According to PBEsol, trigonal AgAuCu₃In (P3̄m1) (P-3m1 order with 100% unlike pairs) has a mean atomic volume of 14.7 Å³ per atom.
At the r2SCAN level, hexagonal LaPtZn (P6̄2m) shows a mean atomic volume of 21.8 Å³ per atom.
At the HSE06+D3 level, monoclinic C₄O₂S₄ (P2₁/c) shows a mean atomic volume of 18.0 Å³ per atom. Experimentally, it has a volume of 17.27 Å³/atom (293 K, diffraction).
According to HSE06, Ba3AlN3 (P63/m) has a mean atomic volume of 23.7 Å³ per atom.
At the r2SCAN+rVV10 level, trigonal PtAuTe₄ (P3̄m1) (no spin) shows a mean atomic volume of 25.4 Å³ per atom.
According to r2SCAN, Cu2MgS3 (Cc) has a mean atomic volume of 19.0 Å³ per atom.
At the r2SCAN level, tetragonal LaAu₃Si (I4mm) shows a mean atomic volume of 21.0 Å³ per atom.
According to PBEsol, tetragonal BeSnSb₂ (I4̄2d) has a mean atomic volume of 27.7 Å³ per atom.
According to MACE-MPA-0 (machine-learned potential), Na6GeSO8 (I41/amd) has a mean atomic volume of 15.3 Å³ per atom.
At the HSE06 level, Ti5WMn4 (P4/mmm) (at 8 GPa) shows a mean atomic volume of 13.0 Å³ per atom.
According to PET-OMat-S (machine-learned potential), monoclinic Cu₂HgSnSSe₃ (Cm) has a mean atomic volume of 24.5 Å³ per atom.
At the MACE-MPA-0 (machine-learned potential) level, rhombohedral SrBi₃Fe₃TiO₁₂ (R3) shows a mean atomic volume of 13.0 Å³ per atom.